When rhombohedral Pb2CaB6O12 (R-3, rhombohedral) is calculated with MACE-MPA-0 (machine-learned potential) (remark: without LO-TO splitting), the top optical phonon is 1431 cm-1. When hexagonal SrAlSn (P-6m2, hexagonal) is calculated with PET-OMat-S (machine-learned potential) (remark: without LO-TO splitting), the top optical phonon is 323 cm-1. We ran r2SCAN on trigonal RbBa2Bi3O9 (P-3m1, trigonal) (remark: has imaginary modes; without LO-TO splitting) and found that its top optical phonon is 487 cm-1. When monoclinic Mg3Zn3SnO8 (C2/m, monoclinic) is calculated with SevenNet-l3i5 (machine-learned potential) (remark: without LO-TO splitting), the top optical phonon is 556 cm-1. We ran r2SCAN on orthorhombic Ru2Ge3 (remark: without LO-TO splitting) and found that its top optical phonon is 328 cm-1. We ran HSE06 on cubic BaPt4Al (F-43m, cubic) (remark: without LO-TO splitting) and found that its top optical phonon is 213 cm-1. When cubic CaCu3Sn4O12 (Im-3, cubic) is calculated with r2SCAN (remark: without LO-TO splitting), the top optical phonon is 691 cm-1. We ran PET-MAD-S 1.6 (machine-learned potential) on Ge4SSe2Te (I-4m2) (remark: without LO-TO splitting) and found that its top optical phonon is 158 cm-1. When trigonal InGa3P2As2 (P3m1, trigonal) is calculated with LDA (remark: without LO-TO splitting), the top optical phonon is 370 cm-1. We ran r2SCAN+rVV10 on B8 MgTe (remark: without LO-TO splitting) and found that its top optical phonon is 311 cm-1. We ran HSE12s on trigonal Cu2TiAs2 (P-3m1, trigonal) (remark: without LO-TO splitting) and found that its top optical phonon is 237 cm-1. When tetragonal Pd9InSn2 (P4/mmm, tetragonal) is calculated with PET-OMat-S (machine-learned potential) (remark: without LO-TO splitting), the top optical phonon is 188 cm-1. We ran PBEsol on rhombohedral CdGa4As4S (R3m, rhombohedral) (remark: without LO-TO splitting) and found that its top optical phonon is 343 cm-1. We ran BLYP on rhombohedral AuSbF6 (R-3, rhombohedral) (remark: without LO-TO splitting) and found that its top optical phonon is 523 cm-1. We ran r2SCAN+D3(BJ) on monoclinic C16H6Cl2N4 (P21/c, monoclinic) (under 1 GPa) (remark: without LO-TO splitting) and found that its top optical phonon is 3211 cm-1. When tetragonal AgCu2PO4 (I-42m, tetragonal) is calculated with PBEsol (remark: without LO-TO splitting), the top optical phonon is 932 cm-1. When tetragonal MnFe3Co (I4mm, tetragonal) is calculated with PET-OMat-S (machine-learned potential) (remark: without LO-TO splitting), the top optical phonon is 285 cm-1. When dehydroxylated pyrophyllite (Al2Si4O11) (P-1) (+1.5% uniaxial strain along [010]) is calculated with rVV10 (remark: without LO-TO splitting), the top optical phonon is 1069 cm-1. When beta-HfNI is calculated with r2SCAN+rVV10 (remark: without LO-TO splitting), the top optical phonon is 616 cm-1. When BaCuGe2 (R-3m) is calculated with PET-OMat-S (machine-learned potential) (remark: without LO-TO splitting), the top optical phonon is 181 cm-1. When tetragonal Ba4PBiO (I4mm, tetragonal) (strained +0.75% in shear between [100] and [001]) is calculated with SevenNet-l3i5+D3(BJ) (machine-learned potential) (remark: without LO-TO splitting), the top optical phonon is 259 cm-1. We ran PET-MAD-S 1.6 (machine-learned potential) on rhombohedral In3AlP4 (R3m, rhombohedral) (in the In3AlAs4 lattice) (remark: without LO-TO splitting) and found that its top optical phonon is 398 cm-1. When Ti5O9 (P1) is calculated with r2SCAN+U (remark: without LO-TO splitting), the top optical phonon is 773 cm-1. When monoclinic Cd2Sn2PSb3 (C2, monoclinic) is calculated with MACE-MPA-0+D3(BJ) (machine-learned potential) (remark: without LO-TO splitting), the top optical phonon is 289 cm-1. As measured, NbAs (I41md) has a highest zone-centre phonon of 268 cm⁻¹ (at room temperature, by Raman spectroscopy, on a single crystal). When tetragonal NbAs (P4/nmm, tetragonal) is calculated with HISS (remark: without LO-TO splitting), the top optical phonon is 246 cm-1. We ran r2SCAN on trigonal Y9In3N2 (P-3m1, trigonal) (remark: without LO-TO splitting) and found that its top optical phonon is 384 cm-1. When trigonal ZnNbF6 (P312, trigonal) (ε_biax = +2.4% in the (0001) plane, all other strains zero) is calculated with PBEsol (remark: without LO-TO splitting), the top optical phonon is 588 cm-1. We ran GFN1-xTB (tight binding) on trigonal B5AlP4As2 (P3m1, trigonal) (remark: without LO-TO splitting) and found that its top optical phonon is 918 cm-1. In experiments on Mg2Si (Fm-3m), the highest zone-centre phonon is 266.9 cm⁻¹ (300 K, infrared-active TO mode). We ran PBEsol on antifluorite Mg2Si (remark: without LO-TO splitting) and found that its top optical phonon is 282 cm-1. When tetragonal Zr2SiGeO8 (I-4m2, tetragonal) (ε_biax = +1% in the (110) plane) is calculated with r2SCAN (remark: without LO-TO splitting), the top optical phonon is 959 cm-1. When hexagonal ScAuGe (P63mc, hexagonal) is calculated with r2SCAN (remark: without LO-TO splitting), the top optical phonon is 255 cm-1. When tetragonal In2SnS (I-42d, tetragonal) is calculated with r2SCAN+rVV10 (remark: without LO-TO splitting), the top optical phonon is 232 cm-1.